Calculations on ZnCrSF5 (space group P1, no. 1) with r²SCAN+U (remark: without LO-TO splitting) yield a highest phonon wavenumber at q = 0 (without LO–TO splitting) of 643 1/cm.
With evGW0, we obtain for Li3VO4 (space group Pmn21) a computed electronic band gap of 7.69 eV. When it is measured, the optical gap is 3.87 eV (single crystal, UV-visible transmission edge).
With r²SCAN, we obtain for dimolybdenum nitride (space group R-3m, no. 166) a 450 nm reflectance of 53 %, a 550 nm reflectance of 48 %, a 633 nm reflectance of 54 % and a 650 nm reflectance of 56 %.
With a Pourbaix diagram (r²SCAN+rVV10, with tabulated energies of ions and oxides), we obtain for W18TcS35 (space group P3m1, no. 156) (pH: 7) a Gibbs free energy relative to the stable Pourbaix phases at 1.23 V and pH 7 of 6.18 eV/atom, an atomic fraction lost to dissolution or gas evolution at pH 7 and 1.23 V (excluding O and H) of 100 % and a V(O-containing solid products)/V(parent) at pH 7, E = 1.23 V of 0.0.
Calculations on Pd9PtAu2 (space group P4/mmm, no. 123) with r²SCAN yield a μ_Pt of 0.47 Bohr magnetons and a μ_Au of 0.03 Bohr magnetons.
With r²SCAN, we obtain for BaCa2Zn6 (space group P6/mmm) a shear modulus μ of 15.1 GPa, an E of 40.0 GPa, a Poisson ratio of 0.32, a density of 4.72 g cm⁻³, a bulk modulus −V(∂P/∂V) of 33.8 GPa and a universal elastic anisotropy index of 1.0.
Calculations on the Si-Te pair (Si_Ga–Te_As) in CuAu-I ordered In0.5Ga0.5As (space group P-4m2, no. 115) (ordered alloy phase) with HSE06 yield an Eb (positive if bound) for Si_Ga⁺¹ + Te_As⁺¹ -> (Si_Ga–Te_As)⁺² of -0.46 eV.
Calculations on SrInSnBr5 (space group P21/c, no. 14) with r²SCAN+rVV10 yield a density of 4.83 g cm⁻³, a ΔE vs. competing phases of 5 meV per atom and a cohesive energy Ec of 3.34 eV/atom.